{"formula": "Ca3Co4Ge4", "sg": "I-43m", "xc": "DFT-r2SCAN", "electrons per atom (filled shells, Co 3d)": 8.0, "band centre from the Fermi level (filled shells, Co 3d) [eV]": -1.85, "electrons per atom (filled shells, Ge 4s)": 1.6, "band centre from the Fermi level (filled shells, Ge 4s) [eV]": -8.91, "electrons per atom (filled shells, Ge 4p)": 3.5, "band centre from the Fermi level (filled shells, Ge 4p) [eV]": -2.91}
{"formula": "In2Hg5Ca", "sg": "I4/mmm", "xc": "DFT-r2SCAN", "density [g/cm³]": 10.54, "energy above competing phases [meV/atom]": 7, "states at Fermi level [per eV per atom]": 0.36}
{"formula": "Cd2YAsO6", "sg": "R3", "xc": "MGGAC", "calculated smallest direct gap [eV]": 2.858}
{"formula": "Ce3CmV4O16", "sg": "C222", "xc": "r2SCAN+U", "electrons per atom (filled shells, Cm 5f)": 7.1, "band centre from the valence band top (filled shells, Cm 5f) [eV]": -2.81, "electrons per atom (filled shells, V 3d)": 2.9, "band centre from the valence band top (filled shells, V 3d) [eV]": -5.82, "electrons per atom (filled shells, O 2p)": 4.7, "band centre from the valence band top (filled shells, O 2p) [eV]": -4.81}
{"formula": "pyrite-type PtAs2 (100) on an orthorhombic LaAsTe (101) substrate", "xc": "r2SCAN+rVV10", "work of separation [J/m²]": 0.752, "shortest distance across [Å]": 2.61, "interface dipole [eV]": 1.23}
{"formula": "Y2MnC4", "sg": "Ibam", "xc": "DFT-r2SCAN", "bulk modulus [GPa]": 120}
{"formula": "Ca4Lu2Mn3Al9", "sg": "C2", "case": "double counting: fixed, bands: pbesol, kelvin: 600", "xc": "PBEsol+DMFT at 600 K with a fixed double counting, paramagnetic", "paramagnet's gap by DMFT [eV]": 0.0, "paramagnet's largest lasting local moment along one axis by DMFT [μB]": 3.50, "largest instantaneous local moment along one axis by DMFT [μB]": 3.64}
{"formula": "cubic Mg2Ge", "experiment": "smallest direct gap = 1.64 eV", "xc": "DFT-HSE06", "calculated least direct gap [eV]": 1.80}
{"formula": "YMgAlSe4", "sg": "Imma", "case": "interstitial H", "xc": "r2SCAN+rVV10 with HSE06 band edges", "transition level above valence band (+1/-1) [eV]": 1.26, "transition level below conduction band (+1/-1) [eV]": 0.14}
{"formula": "MnSiO3", "sg": "Pbcn", "xc": "r2SCAN+U", "remark": "without LO-TO splitting", "highest zone-center phonon frequency [cm⁻¹]": 1106}
{"formula": "Na2Ge3P3", "sg": "C2/m", "case": "point defect H_i, in the growth environment that most promotes this defect", "xc": "r2SCAN with HSE06 band edges", "formation energy with Fermi level in mid gap [eV]": 1.18}
{"formula": "PbSiF6", "sg": "R-3m", "xc": "DFT-r2SCAN", "electrons per atom (filled shells, F 2p)": 5.6, "band centre from the valence band top (filled shells, F 2p) [eV]": -2.31}
{"formula": "olivine-type MnCaGeO4", "case": "T = 600 K", "xc": "r2SCAN+U", "lattice thermal conductivity within one 100 nm grain (a) [W/(m K)]": 1.7, "lattice thermal conductivity within one 100 nm grain (b) [W/(m K)]": 2.4, "lattice thermal conductivity within one 100 nm grain (c) [W/(m K)]": 2.6}
{"formula": "TaYO4", "sg": "I41md", "experiment": "TaYO4 (M' monoclinic, P2/c): formation enthalpy = -2067 kJ/mol (powder, 298 K, oxide melt solution calorimetry with literature oxide enthalpies)", "xc": "SevenNet-0 (machine-learned potential)", "formation energy [eV per atom]": -3.21}
{"formula": "NaCdIn2", "sg": "Cmcm", "xc": "DFT-r2SCAN", "field gradient Vzz (Na) [×10²¹ V/m²]": 0.29, "field gradient's asymmetry (Na)": 0.30, "quadrupole coupling size (Na) [MHz]": 0.718, "highest NQR line (Na) [MHz]": 0.364, "field gradient Vzz (Cd) [×10²¹ V/m²]": 3.47, "field gradient's asymmetry (Cd)": 0.68}
{"formula": "WZrCu6S8", "sg": "F-43m", "xc": "DFT-r2SCAN", "elastic constant (C11) [GPa]": 98.8, "elastic constant (C12) [GPa]": 14.7, "elastic constant (C44) [GPa]": 19.9}
{"formula": "Sn2InAu2Sb", "sg": "P-4m2", "xc": "DFT-r2SCAN", "lattice constant a [Å]": 4.755, "lattice constant c [Å]": 6.715, "density [g/cm³]": 9.493, "mean distance to the nearest neighbour [Å]": 2.898, "mean distance from Sn to its 4 nearest neighbours [Å]": 2.911}
{"formula": "VMoCrMn", "sg": "F-43m", "xc": "DFT-r2SCAN", "magnetisation [T]": 0.080, "spin polarisation at Fermi level [%]": 9}
{"formula": "Ni5Ba2Ge4", "sg": "C2/m", "xc": "DFT-r2SCAN", "electron phonon coupling lambda": 0.61, "three lowest branches share of lambda [%]": 36, "superconducting temperature [K]": 1.6, "superconducting temperature anisotropic [K]": 1.9, "superconducting temperature by McMillan's formula [K]": 1.8, "superconducting temperature by Allen and Dynes formula [K]": 1.9}
{"formula": "ZnAgPO4", "sg": "P21/c", "case": "point defect V_Zn", "xc": "r2SCAN with HSE06 band edges", "remark": "further charges may be stable", "zero phonon line (electron capture at charge -1) [eV]": 1.28, "relaxation energy (electron capture at charge -1) [eV]": 1.19, "mean phonon energy (electron capture at charge -1) [meV]": 58, "classical barrier to nonradiative capture (electron capture at charge -1) [eV]": 0.00}
{"formula": "Pt3Cu5", "sg": "R-3m", "xc": "HISS", "calculated band gap [eV]": 0.00}
{"formula": "Tc3Ba6O14", "sg": "P3", "xc": "DFT-r2SCAN", "net magnetic moment [μB per atom]": 0.22}
{"formula": "CuC2NH2Br", "case": "point defect Te_Br in a sheet, 16.7% Te-doped", "xc": "DFT-r2SCAN", "remark": "doubtful", "electron affinity [eV]": 4.23}
{"formula": "C10H7Cu3I2N2S", "sg": "C2/m", "xc": "r2SCAN+rVV10", "energy above hull [meV/atom]": 227, "cohesive energy [eV/atom]": 4.87, "density [g/cm³]": 3.21, "formation energy with spin-orbit coupling [eV/atom]": -0.012}